First-principles data

Formula; Symmetry; System; lab value; Method; Result
Mg2P2Se6; R-3; no spin; -; r2SCAN+rVV10; calculated min. direct gap 2.43 eV
SrTiN2; P4/nmm; -; band gap = 1.63 eV (polycrystal, optical absorption edge); HSE; "calculated min. direct gap 1.99 eV; volumetric mass density 4.72 g/cm³"